First-principles data

Q: What does r²SCAN+rVV10 give for gallium rhodium selenide (GaRhSe$_{3}$) in Pnma, orthorhombic (temp. 300 K)?
A: The lattice thermal conductivity κ$_{L}$ is 10 W/(m K), the lattice thermal conductivity κ$_{l}$ in the absence of isotopic disorder is 11 W/(m K), the lattice thermal conductivity κ$_{L}$ for 100 nm grains is 5.6 W/(m K), the lattice thermal diffusivity (D$_{lat}$) is 6.3 mm²/s, the isochoric volumetric heat capacity is 1.65 MJ/(m³ K) and the anharmonic phonon line width in % of frequency (heat-capacity-weighted average) is 0.58.

Task: estimate the HSE06 with spin–orbit coupling result for free carriers (electrons) in CuOSY in P4/nmm, tetragonal.
Answer: (PF/τ)_max (600 K, abs(S) ≥ 100 μV/K) 7.0 ×10¹⁰ W/(m K² s) and (PF/τ)_max (900 K, abs(S) ≥ 100 μV/K) 14 ×10¹⁰ W/(m K² s)

Q: What does r2SCAN give for SrCu2Ga3 in Cmcm?
A: The ħω_p is 3.09 eV, the root-mean-square Fermi velocity is 5.87 ×10⁵ m/s, the ρ·λ is 32.9 ×10⁻¹⁶ Ω m², the smallest principal plasma frequency is 1.87 eV, the maximum plasma frequency is 3.75 eV and the ρλ along the most favorable axis is 23.3 ×10⁻¹⁶ Ω m².

Q: What does r2SCAN give for zinc manganese titanium sulfide (ZnMnTiS$_{4}$) in Imma, orthorhombic?
A: The magnitude of e²qQ/h at the Mn site is 15.2 MHz, the highest Mn NQR frequency is 4.57 MHz, the V$_{zz}$ at the Ti nucleus is 1.36 ×10²¹ V/m², the EFG asymmetry parameter η at the Ti site is 0.42, the magnitude of e²qQ/h at the Ti site is 8.12 MHz and the highest Ti NQR frequency is 1.71 MHz.

Q: What does r2SCAN give for edgarbaileyite (Hg$_{6}$O$_{7}$Si$_{2}$)?
A: The phonon cut-off frequency ν$_{max}$ is 1143 1/cm, the frequency of the highest longitudinal optical (LO) mode at the Γ point is 1143 1/cm, the first moment of the normalized phonon density of states is 321 1/cm, the Debye temperature from the mean phonon frequency is 616 K, the width of the widest forbidden frequency range between phonon bands is 198 1/cm and the E$_{ZPE}$ is 59.7 meV/atom.

Q: What does PBEsol give for MnFeNiGa in F-43m (at 2.5 GPa)?
A: The magnetic moment per atom is 1.00 μ_B/atom.
Measurements on MnFeNiGa (F-43m) at ambient pressure find a saturation moment per atom of 0.8625 μB (5 K, SQUID magnetometry).

Task: estimate the r2SCAN result for intermetallic Th$_{2}$OsAg in P2$_{1}$/m, monoclinic.
Answer: total DOS at the Fermi energy calculated with SOC 0.64 per eV per atom

Q: What does r2SCAN give for intermetallic Pd$_{9}$Au$_{2}$Zn in P4/mmm, tetragonal?
A: The bare conduction-electron plasma energy E$_{p}$ is 5.67 eV, the lowest of the three principal unscreened plasma energies is 5.29 eV, the plasmonic FOM (−Re ε/Im ε) at 633 nm is 0.68, the α$_{s}$ (opaque sample) is 29 %, the luminous transmittance T$_{lum}$ for a 10 nm thin film is 26 % and the energy width ΔE of the hyperbolic window is 0.00 eV.

Q: What does r2SCAN give for the (1 1 1) L21 Co$_{2}$SiTi surface (top layer half a layer of Ti, then Co)?
A: The surface energy per unit area is 3.08 J/m².

Task: estimate the r2SCAN result for FMgSbSr in P4/nmm, tetragonal.
Answer: valence-band separation E$_{v1}$ − E$_{v2}$ 0.00 eV

Q: What does r2SCAN give for intermetallic HfPt$_{9}$Ga$_{2}$ in P4/mmm, tetragonal?
A: The total DOS at the Fermi energy calculated with SOC is 0.53 per eV per atom.

Q: What does r2SCAN give for Y6NiSn2 in P-62m?
A: The bulk elastic modulus is 62 GPa.